Calculated properties

Ba₃NiRu₂O₉ (#164)
functional: r2SCAN+U
largest spin moment within a sphere: 1.73 μB

sodium lutetium germanate (#62)
functional: r2SCAN
field gradient Vzz (Na): 1.32 ×10²¹ V/m²
field gradient's asymmetry (Na): 0.56
quadrupole coupling size (Na): 3.32 MHz
highest NQR line (Na): 1.75 MHz
field gradient Vzz (Lu): 16.8 ×10²¹ V/m²
field gradient's asymmetry (Lu): 0.60

Ca2AuO2Cl (R-3m), +1% biaxial strain in the (0001) plane
functional: HSE06+BSE
binding energy of the lowest direct exciton: 0.726 eV
energy of the lowest bright exciton: 3.405 eV
refractive index at 589 nm with excitons: 2.200

ordered crystalline IGZO, neutral oxygen vacancy defect (on the site with bonds of Ga 1.94, In 2.21, In 2.21, In 2.23 Å), neutral
functional: CCSD(T) embedded in RPA+
remark: this method missed its lab check
formation energy (against half a free O2 molecule): 5.24 eV

orthorhombic antimony(III) selenide, (010) in-plane biaxial strain of -1%
functional: r2SCAN+D3(BJ)
volume: 27.3 Å³ per atom
lab value: unstrained Sb2Se3 (Pnma): volume = 27.09 Å³/atom (diffraction)

Sr₂Ir₃O₈ (#12)
functional: r2SCAN
distance to the next valence band of its spin: 0.16 eV

trirutile nickel antimonate, (210) surface
functional: r2SCAN+U
remark: may be polar
surface energy: 1.65 J/m²

NiAuGe₂ (#164)
functional: r2SCAN
field gradient Vzz (Ni): -1.23 ×10²¹ V/m²
field gradient's asymmetry (Ni): 0.00
quadrupole coupling size (Ni): 4.81 MHz
highest NQR line (Ni): 2.40 MHz
field gradient Vzz (Ge): 5.31 ×10²¹ V/m²
field gradient's asymmetry (Ge): 0.00

low clinoenstatite magnesium metasilicate, free carriers (electrons)
functional: r2SCAN+SOC
Seebeck coefficient at 900 K (doping 1e+18 per cm³): -531 μV/K
Seebeck coefficient at 900 K (doping 1e+19 per cm³): -335 μV/K
Seebeck coefficient at 900 K (doping 1e+20 per cm³): -153 μV/K

Cu₄TiSe₄ (#121), (001) surface, outermost layer a half layer of Cu, subsurface 2 Se
functional: r2SCAN
tensile surface stress averaged over directions: -0.1 N/m

CuPd(110) coating on corundum-type In₂O₃(011̄2)
functional: r2SCAN+rVV10
remark: this method failed a lab check: a work of adhesion's change between two substrates
work of separation: 1.75 J/m²
work of adhesion (at most twice the metal's surface energy): 1.75 J/m²
contact angle: 96 degrees

Ni₅As (#12)
functional: r2SCAN
nearest neighbours (Ni–As): 2.28 Å

Cs₂TlAlCl₆ (#225), (111) in-plane biaxial strain of +1.5%
functional: PET-OMat-S+D3(BJ) (machine-learned potential)
energy relative to the unstrained cell: 1.107 meV/atom
mean in-plane stress, positive in tension: 0.374 GPa

ZnPtTeO₆ (#102)
functional: r2SCAN
mean on site force constant (Zn): 175 N/m
mean on site force constant (Pt): 657 N/m
mean on site force constant (Te): 612 N/m
mean on site force constant (O): 249 N/m

AgBi₂Se₃Cl (#11), bismuth vacancy defect, Wyckoff position 2e (0.19, 0.25, 0.93), at the chemical potential limit most favorable to the defect
functional: r2SCAN+rVV10 with HSE06 band edges
formation energy with Fermi level at valence band top (charge +1): 1.18 eV
formation energy with Fermi level at valence band top (charge -1): 2.19 eV
formation energy with Fermi level at valence band top (charge -3): 2.86 eV

FeNi₆Pt₂ (#12)
functional: r2SCAN+SOC
orbital moments (spins along [1 0 0.27], Pt): 0.083 μB
orbital moments (spins along [0.08 0 1], Pt): 0.060 μB